First-principles data

Cu2MnAl Heusler alloy (Fm-3m); BEEF-vdW; μ_spin(Mn): 3.55 μB [measured: ordered moment 3.7 μB (for Mn, 77 K, neutron diffraction)]
trigonal Mn₂SrAs₂ (P3̄m1); HSE06 hybrid DFT; μ_spin(Mn): 4.33 μB [measured: ordered moment 3.6 μB (trigonal CaAl2Si2-type, for Mn, neutron diffraction)]
ZnMn2O4 (I41/amd); r²SCAN+D3; μ_spin(Mn): 3.23 μB